With r2SCAN, we obtain for rankinite (tricalcium disilicate) a bulk elastic modulus of 93 GPa. With r2SCAN+rVV10, we obtain for Bi3Se4Br (space group C2/m) a B/G of 2.13, a speed of longitudinal sound waves of 2.76 km s⁻¹, a shear sound velocity of 1.48 km s⁻¹, an average sound speed v_avg of 1.66 km s⁻¹, a T_Debye of 161 K and a κ_L,min of 0.34 W/(m K). Calculations on Rh2Zr (space group Fd-3m, No. 227) with rSCAN yield a DOS within ~0.2 eV of E_F of 1.002 states/eV per atom. With r2SCAN, we obtain for ScPd6Al5 (space group Cmmm) a calculated electronic band gap of 0.00 eV. Calculations on PbMgCa (space group Pnma, No. 62) with r2SCAN yield an enthalpy of formation of -0.58 eV per atom. With r2SCAN, we obtain for La2Y (space group P-3m1) a ρλ along the worst axis of 20.7 ×10⁻¹⁶ Ω m² and a transport spin polarisation of 1 %. Calculations on Cd2SO6H2 (space group C2/c, No. 15) with r2SCAN yield a Bader partial charge averaged over Cd sites of 1.41 e, a Bader partial charge averaged over H sites of 0.61 e, a Bader partial charge averaged over S sites of 4.07 e and a Bader partial charge averaged over O sites of -1.35 e. With optB88-vdW, we obtain for Ta4C2PS (space group P-6m2, No. 187) a DOS within ~0.2 eV of E_F of 0.367 states/eV per atom. With revPBE, we obtain for α-ferric oxide (space group R-3c, No. 167) a cell volume per atom of 10.3 Å³ per atom. As measured, it has a volume of 10.06 Å³/atom (diffraction). Calculations on non-crystalline phosphorus-selenium (8 at.% P and 92 at.% Se) with r2SCAN+rVV10 (remark: a learned potential made the glass; this method failed its lab check; its conductivities tend to be low) yield an Allen-Feldman thermal conductivity at 300 K of 0.132 W/(m K) and a thermal diffusivity α at 300 K of 0.104 mm²/s. Calculations on Nb2Ti5O14 (space group Cmmm, No. 65) with r2SCAN+U yield an enthalpy of formation of -3.18 eV per atom. With r2SCAN+SOC, we obtain for InMgKAs2 (space group C2/m, No. 12) a spin splitting of the valence band of 0.00 meV, a valence-band spin-splitting strength α_v of 0.00 eV Å, a spin-orbit-induced spin splitting in the conduction band of 0.00 meV and a conduction-band spin-splitting coefficient α of 0.00 eV Å.